Computed values

When electrons in Mg2TiIr5B2 [P4/mbm] is calculated with r2SCAN with spin–orbit coupling (remark: The undoped crystal's own electrons and holes change the coefficient by 10 μV/K or more up to 10²¹ per cm³ at 300 K, up to 10²¹ at 600 K and up to 10²¹ at 900 K, and the second set's often at heavier doping and lower temperature too. Those values, of which some even have their sign reversed, hang on the overlap, and on giving electrons and holes the same relaxation time. r2SCAN can close a real gap), the S (900 K, doping 1e+18 cm⁻³) is 16 uV/K, the S (900 K, doping 1e+19 cm⁻³) is 16 uV/K, the S (900 K, doping 1e+20 cm⁻³) is 16 uV/K and the S (900 K, doping 1e+21 cm⁻³) is 16 uV/K. We ran DFT-r2SCAN on ordered LaPdSb0.5As0.5 [P-6m2, No. 187] and found that its number of electrons in occupied 5s states per Sb atom is 1.4, its occupied Sb 5s band centre relative to E_F is -10.19 eV, its number of electrons in occupied 5p states per Sb atom is 3.7, its occupied Sb 5p band centre relative to E_F is -3.20 eV, its number of electrons in occupied 4s states per As atom is 1.5 and its occupied As 4s band centre relative to E_F is -11.51 eV. We ran r2SCAN with HSE06 band edges on substitutional antimony on the yttrium site in cubic yttrium(III) oxide [Ia-3, No. 206] (site 8a at 0 0 0) and found that its ZPL (e⁻ capture at q = +1) is 2.86 eV, its Franck-Condon shift d_FC for capture of an electron by a center of charge +1 is 1.19 eV, its average vibrational quantum for electron capture by a centre of charge +1 is 55 meV, its lower limit of the Huang-Rhys parameter for electron capture at q = +1 is 21.5, its classical energy barrier to non-radiative electron capture by the defect in charge state +1 is 0.58 eV and its PL peak position for radiative electron capture by the +1 charge state is 1.67 eV. When a vacancy on the barium sublattice in ordered Ba0.25Sr0.75O [Cmmm, No. 65] is calculated with r2SCAN with HSE06 band edges (remark: further charges may be stable), the unpaired electron number in the q = -1 state is 1 and the unpaired electron number in the q = -2 state is 0.00. We ran DFT-r2SCAN on CsTi3O(PO4)(P2O7)2 [Cm, No. 8] (remark: signs depend on the cell's orientation) and found that its Pockels coefficient r31 is -0.67 pm/V, its Pockels coefficient r33 is 0.59 pm/V, its Pockels coefficient r13 is -0.51 pm/V and its Pockels coefficient r53 is 0.00 pm/V. When holes in Ba3MoO6 [P21/c, No. 14] is calculated with HSE06 with spin–orbit coupling (remark: The holes are so heavy that they may hop rather than move in bands, which the calculation assumes), the highest power factor normalised by the relaxation time at 300 K is 13 ×10¹⁰ W/(m K² s) and the highest power factor normalised by the relaxation time at 600 K is 14 ×10¹⁰ W/(m K² s). When the (1 0 0) TaW4Mo4 surface [I4/mmm, No. 139] (9.5 Å film) is calculated with DFT-r2SCAN, the surface energy is 3.86 J m-2. When Sr3AlHO4 [I4/mcm, No. 140] is calculated with DFT-r2SCAN, the Pugh ratio (K/G) is 1.54, the P-wave velocity V_P is 6.11 km s⁻¹, the S-wave velocity V_S is 3.60 km s⁻¹, the v_m is 3.99 km s⁻¹, the Debye temperature is 492 K and the minimum lattice thermal conductivity κ_min is 1.3 W/m-K. When the Mössbauer hyperfine parameters of 119Sn in ordered Hf2.5Zr2.5Sn3 [Amm2, No. 38] is calculated with DFT-r2SCAN, the ⟨δ⟩ relative to CaSnO3 or SnO2 is 1.62 mm/s. We ran AM05 on Y2GeMoO8 [I-4, No. 82] and found that its computed lowest direct bandgap is 2.628 eV. We ran DFT-r2SCAN on K2MgRh2O6 [R-3, No. 148] and found that its average rhodium spin moment with its induced spin polarisation included is 1 μB. When VFeIrRh [I-4m2, No. 119] is calculated with DFT-PBEsol (remark: doubtful), the lattice parameter a is 3.791 Å and the c-axis lattice parameter is 7.160 Å. When chalcopyrite silver gallium diselenide (at 2 GPa) is calculated with DFT-r2SCAN, the computed bandgap is 0.90 eV. Experimentally, AgGaSe2 (I-42d) at ambient pressure has a band gap of 1.7 eV (optical absorption edge). We ran DFT-r2SCAN on Rh2MnSi [Fm-3m, No. 225] and found that its colour parameter L* is 72, its CIELAB red-green coordinate a* is 2, its CIELAB yellow-blue coordinate b* is 1 and its chroma in the CIE L*a*b* colour space is 2. When ordered SrZn2In1.5Ga0.5 [P-4m2, No. 115] is calculated with DFT-r2SCAN, the number of electrons in occupied 3d states per Zn atom is 10, the occupied Zn 3d band centre relative to E_F is -7.45 eV, the number of electrons in occupied 5s states per In atom is 1.5, the occupied In 5s band centre relative to E_F is -5.61 eV, the number of electrons in occupied 5p states per In atom is 3.1 and the occupied In 5p band centre relative to E_F is -2.25 eV. We ran DFT-r2SCAN on HfTiRuIr [F-43m, No. 216] and found that its site-resolved magnetic moment (Hf) is -0.03 μB, its site-resolved magnetic moment (Ru) is 0.39 μB and its site-resolved magnetic moment (Ir) is 0.21 μB. We ran r2SCAN+rVV10 on Rb6BrF5 [C2/m, No. 12] and found that its Bader partial charge averaged over Rb sites is 0.87 e, its Bader partial charge averaged over Br sites is -0.80 e and its Bader partial charge averaged over F sites is -0.88 e. When Sr2BiNiO6 [I4/m, No. 87] is calculated with r2SCAN+U shifted to the HSE06 gap, the computed onset energy in excess of the band gap E_g is 0.92 eV, the direct absorption onset at α = 10 μm⁻¹ is 1.87 eV, the α at 589 nm (direct transitions only) is 24 per μm and the η_max of an ideal 0.5 μm thick solar cell (direct transitions only) is 10.2 %. When TeO2 [C2/c] is calculated with r2SCAN+rVV10 and r2SCAN, the dimensionless Fröhlich coupling strength for electrons is 1.30, the electron polaron binding energy E_p is 90 meV, the polaronic electron mass is 0.68 m0, the hole Fröhlich parameter α_h is 1.87, the polaron binding energy E_p (holes) is 131 meV and the m_pol (holes) is 1.6 m0. We ran r2SCAN+rVV10 on Fm-3m Pt(110) on Pm-3m PrHg(110), fit 2 and found that its work of separation is 4.51 J m-2, its smallest cross-interface atomic separation is 2.77 Å and its ΔΦ (Pt relative to PrHg) is 2.12 eV. When Cs3Nb5O14 [P31m, No. 157] is calculated with DFT-r2SCAN, the n-type DOS effective mass is 4.1 m0, the conduction band effective density of states N_c at 300 K is 2.1e+20 cm⁻³, the energy distance from the lowest conduction band to the next is 0.00 eV, the effective mass of a hole (m*_h) is 7.8 m0, the effective hole mass for density of states calculations is 13 m0 and the valence-band effective DOS at 300 K is 1.1e+21 cm⁻³. We ran DFT-PBEsol on Sc3TiNi2Pd2 [F222, No. 22] and found that its cell volume per atom is 16.0 Å³/atom. When SiOCl2 [P-1] is calculated with r2SCAN+rVV10, the Bader partial charge averaged over Si sites is 3.20 e, the Bader partial charge averaged over O sites is -1.68 e and the Bader partial charge averaged over Cl sites is -0.76 e. We ran r2SCAN+rVV10 with HSE06 band edges on a cubic GaSb (110)/orthorhombic Ag2SeO4 (011) junction and found that its VBO (GaSb relative to Ag2SeO4) is 1.94 eV and its CBO (GaSb relative to Ag2SeO4) is 0.52 eV.